r2SCAN+rVV10 gives the thallium magnesium bromide Tl₅Mg₃Br₁₂ (space group P-62m, hexagonal) an atomic volume of 29.8 Å^3/atom.
r2SCAN predicts that the calcium gallium aluminum sulfide CaGaAlS₄ (space group Cmcm, orthorhombic) has an atomic volume of 22.8 Å^3/atom.
BEEF-vdW predicts that CaCrF6 (space group R-3) has an atomic volume of 15.1 Å^3/atom. As measured, CaCrF6 (R-3) has a volume of 14.54 Å³/atom (diffraction).
r2SCAN gives the Mg-Zr compound Mg₅Zr (space group P4/mmm, tetragonal) an atomic volume of 22.3 Å^3/atom.
LDA predicts that A15 Ti₃Ir (+1% [001] uniaxial strain) has an atomic volume of 14.8 Å^3/atom. Measurements on unstrained Ti3Ir (Pm-3n) find a volume of 15.64 Å³/atom (diffraction).
r2SCAN predicts that the Ti-Fe-Co compound Ti₅FeCo₄ (space group P4/mmm, tetragonal) has an atomic volume of 13.3 Å^3/atom.
MS1 gives the barium lead tungsten oxide BaPbWO₆ (space group P312, trigonal) an atomic volume of 16.8 Å^3/atom.
LDA gives the hafnium zirconium titanium sulfide HfZrTi₂S₈ (space group P3m1, trigonal) (-1% [11-20] uniaxial strain) an atomic volume of 18.9 Å^3/atom.
r2SCAN gives RbFeSe2 (space group C2/c) (+0.8% biaxial strain in the (010) plane) an atomic volume of 30.6 Å^3/atom.
r2SCAN predicts that the Sc-Hf-Ag compound Sc₃HfAg₄ (space group I4/mmm, tetragonal) (I4/mmm-type order, 50% pairs of dissimilar atoms) has an atomic volume of 19.8 Å^3/atom.
PET-OMAD-S (machine-learned potential) gives Ba₂PbBr₃I₃ (space group P-6, hexagonal) an atomic volume of 34.1 Å^3/atom.
r2SCAN predicts that bcc copper has an atomic volume of 11.5 Å^3/atom. As measured, Cu (Fm-3m) has a volume of 11.81 Å³/atom (diffraction).
r2SCAN predicts that the sodium lithium zinc telluride NaLiZnTe₂ (space group P3m1, trigonal) has an atomic volume of 26.2 Å^3/atom.
PET-OMAD-S+D3(BJ) (machine-learned potential) predicts that the potassium zinc antimonide K₄ZnSb₂ (space group R-3m, rhombohedral) (biaxially strained by -2% in the (10-10) plane) has an atomic volume of 37.4 Å^3/atom.
SevenNet-0 (machine-learned potential) gives Ga2NAs (space group R3m) (+0.8% biaxial strain in the (0001) plane) an atomic volume of 18.1 Å^3/atom.
r2SCAN predicts that the Li-Cu-Al compound Li₂CuAl (space group F-43m, cubic) has an atomic volume of 13.6 Å^3/atom.